First-principles data

[r2SCAN+rVV10] AgSb5S8 (space group P-1) (remark: without LO-TO splitting): top zone-centre optical mode = 331 cm^-1
[PBEsol] Sr2YTaO6 (space group I4/m): V/N = 13.9 Å³ per atom; vs experimental value: Sr2YTaO6 (P21/c): volume = 14.04 Å³/atom (293 K, diffraction)
[PBEsol] antifluorite Li2S (space group Fm-3m), -1.2% biaxial strain in the (111) plane: direction-averaged hole mass mh (harmonic mean) = 0.698 m₀, G_Hill = 34.58 GPa, VRH Young's modulus = 82.66 GPa, strain energy per atom = 1.367 meV per atom, avg. in-plane stress (+ = tension) = -1.243 GPa
[r2SCAN+rVV10] TcF7 (space group Aea2): formation energy = -1.97 eV atom⁻¹
[rSCAN] RuPtCu₂Al₈ (space group C222): density of states within about 0.4 eV of the Fermi energy = 0.396 states/eV per atom
[PET-OMAD-S (machine-learned potential)] matlockite-type BaFI (space group P4/nmm): lowest ω_opt(Γ) (< 0 if imaginary) = 59.80 cm^-1
[G0W0@r2SCAN] Rb2PdS6 (space group P42/m), start: r²SCAN: minimum direct gap from r²SCAN-based G₀W₀ = 2.64 eV, offset of the smallest direct gap above the band gap in G0W0 starting from r2SCAN = 0.13 eV
[r²SCAN] AgBiF₄ (space group P4/mmm): V/N = 15.2 Å³ per atom